First-principles data

| crystal | symmetry | case | expt. | theory | remark | result |
|---|---|---|---|---|---|---|
| trigonal TaSn₂S₄Se₂ | #164 | Al_Sn, 1 out of 8 | - | HISS | - | DOS within ~0.4 eV of E_F 0.240 states/eV per atom |
| 1T-tantalum carbosulfide | #164 | - | - | r²SCAN | - | formation enthalpy -1.1 eV per atom |
| wurtzite zinc oxide | #186 | V_O–Hᵢ | - | PBE0 | the atom fills the vacancy | (+1/+3) defect level above the top of the valence band 1.24 eV |
| orthorhombic tin monosulfide | #70 | - | SnS (orthorhombic layered, Pnma): band gap 1.15 eV (80 K, optical absorption) | r²SCAN | - | non-SOC r2SCAN band gap 0.30 eV |
| cubic silver aluminum telluride (AgAl₅Te₈) | #216 | - | - | r²SCAN+rVV10 | - | V/N 28 A^3/atom |
| alpha-cobalt iodide | - | 300 K | - | r²SCAN+U+rVV10 | - | κ-weighted median phonon group velocity for transport along the most conductive direction 1.4 km/s; median lifetime of heat-carrying phonons along the direction of highest thermal conductivity 5.8 ps |
| monoclinic yttrium chromium aluminum carbide (Y₂Cr₄Al₃C₃) | #15 | - | - | r²SCAN | - | Y 4d orbital occupancy per atom 2.2; Cr 3d orbital occupancy per atom 5.0; centroid of the occupied Cr 3d PDOS (E_F = 0) -2.28 eV; Al 3p orbital occupancy per atom 2.4; centroid of the occupied Al 3p PDOS (E_F = 0) -3.01 eV; C 2p orbital occupancy per atom 3.2 |
| monoclinic K₂TeSe₄ | #12 | - | - | r²SCAN+rVV10 | - | effective hole mass parallel to b 0.32 m0; hole eff. mass (8° from ab-plane normal) 0.61 m0; m_h* (8° from a) 1.4 m0 |
| tetragonal niobium cobalt silicide (Nb₄Co₄Si₇) | #139 | (501) slab, nonmagnetic calculation | - | r²SCAN | - | work function φ 4.5 eV |
| orthorhombic MnFe₂Pd₂Ni₇ intermetallic | #25 | (001)-plane biaxial strain: +1.5% | - | GGA-PBEsol | - | lattice constant a 3.636 Å; lattice parameter b 3.649 Å; lattice parameter c 10.52 Å; density ρ 9.406 g/cm3; average nearest-neighbor distance 2.491 Å; shortest bond length from Pd to its first coordination sphere 2.546 Å |
| Pb3SiC | Cm | - | - | SevenNet-l3i5 (machine-learned potential) | doubtful: it relaxed to a cell whose proportions differ from the given one's by over 8% | bulk modulus 24 GPa |
| triclinic CrPSe₄ | #2 | - | - | r²SCAN+rVV10 shifted to the HSE06 gap | - | calculated absorption threshold measured from the band-gap energy 0.18 eV; optical absorption edge at 10 μm⁻¹ (direct transitions only) 2.26 eV; absorption coefficient at 589 nm from direct transitions 4.8 per μm; limiting efficiency of a 0.5-micrometre-thick solar cell based on the direct absorption spectrum 24.6 % |
| bilayer with HfSeS on top of MoₓW₁₋ₓS₂ (x = 0.5) | - | - | - | r²SCAN+rVV10 with HSE06 band edges | this method failed a lab check: barrier for holes | valence band offset (Mo₀.₅W₀.₅S₂ relative to HfSeS) 0.0598 eV |
| Ag3SbCl8 | C222 | - | - | r²SCAN+rVV10 | - | calculated lowest direct bandgap 0.56 eV; calculated band gap in the presence of spin-orbit coupling 0.50 eV |
| rhombohedral Mg₂Pb₃S₃Se₂ | #166 | - | - | PET-OMat-S (machine-learned potential) | - | V/N 24 A^3/atom |
| cubic zinc beryllium telluride (ZnBe₃Te₄) | #215 | Tb_Zn, growth conditions most conducive to defect formation | - | r²SCAN with HSE06 band edges | - | formation energy with the Fermi level at midgap 2.79 eV |
| orthorhombic Ni₇Zn₂Ga₃ intermetallic | #69 | - | - | r²SCAN | - | nearest-neighbour Ni–Ga distance 2.46 Å; NN Ni–Ni separation 2.48 Å; nearest-neighbour Ni–Zn distance 2.48 Å |
| orthorhombic selenium | #20 | n-type carriers | - | HSE06 + SOC | - | thermopower at 600 K for a doping level of 1e+18 cm⁻³ -695 uV/K; thermopower at 600 K for a doping level of 1e+19 cm⁻³ -497 uV/K; thermopower at 600 K for a doping level of 1e+20 cm⁻³ -307 uV/K; thermopower at 600 K for a doping level of 1e+21 cm⁻³ -146 uV/K |
| Sr4FeIrO8 | Cmmm | - | - | r²SCAN+U | - | magnetic moment at the Fe site 3.94 μB; magnetic moment at the Ir site 0.88 μB |
| orthorhombic V₁₂IrSn₃ intermetallic | #47 | - | - | r²SCAN | - | d ln M/d ln V 7.54; bulk modulus of elasticity 143 GPa |
| triclinic Hf₂ON₂ | #1 | - | - | r²SCAN | - | formation enthalpy -2.5 eV per atom |
| monoclinic Rb₂TcCl₄F₂ | #12 | - | - | r²SCAN+rVV10 | - | EFG V_zz (F) 11.1 ×10²¹ V/m²; asymmetry parameter of the electric field gradient at F 0.15 |
| MgIn2N2 | R-3m | at 600 K | - | r²SCAN | - | third-order force as a percentage of the second-order force for classical thermal displacements 25; percent of heat-carrying phonon scattering due to four-phonon processes 14; percentage contribution of tunneling to thermal conductivity 6 |
| tetragonal Fe₄GeSe₆ | #115 | double counting: fixed, bands: r2scan, kelvin: 600 | - | r²SCAN+DMFT at 600 K with a fixed double counting | - | DMFT-calculated S²/ρ in the PM phase at 600 K 0.0 μW/(cm K²) |
| Pr₂O₂Se(0001) [P3̄m1] with an InSe(0001) [P6₃/mmc] overlayer | - | - | - | r²SCAN+rVV10 | - | work of separation 0.44 J/m^2; minimum distance across the interface d_min 3.36 Å; dipole potential step across the interface -0.23 eV |
| trigonal strontium calcium tin telluride (SrCa₂Sn₃Te₆) | #164 | (011̄4) slab | - | r²SCAN+rVV10 | - | surface ionization potential 4.3 eV |
| trigonal Sc₃MgIr₈ intermetallic | #156 | - | - | r²SCAN | - | N(E_F) 0.42 per eV per atom |
| MgV2O6 | C2/m | - | - | GGA-PBEsol | - | calculated lowest direct bandgap 2.725 eV |
| Y4SeS3Cl4 | Fmm2 | - | - | r²SCAN+D3(BJ) | - | V/N 27 A^3/atom |
| cubic hafnium zinc oxide (Hf₆Zn₆O) | #227 | - | - | r²SCAN | - | position of the reflectivity dip 690 nm; reflectance at the dip minimum 49 % |
| B-tantala | #15 | S_O, 8f site at (0.11, 0.45, 0.97) | - | r²SCAN with HSE06 band edges | further charges may be stable | ZPL position for electron capture by a center of charge +1 2.46 eV; E_rel (e⁻ capture at q = +1) 0.99 eV; mean phonon energy ħω for electron capture at q = +1 54 meV; lower limit of the Huang-Rhys parameter for electron capture at q = +1 18.5; classical energy barrier to non-radiative electron capture by the defect in charge state +1 0.54 eV; PL peak position for radiative electron capture by the +1 charge state 1.47 eV |
| triclinic thallium palladium technetium oxide (TlPdTc₂O₈) | #2 | - | - | r²SCAN | - | ΔE_hull 42 meV/atom; crystal binding energy relative to isolated atoms 4.73 eV per atom; density ρ 5.22 g/cm3; E_form (SOC) -1.258 eV per atom |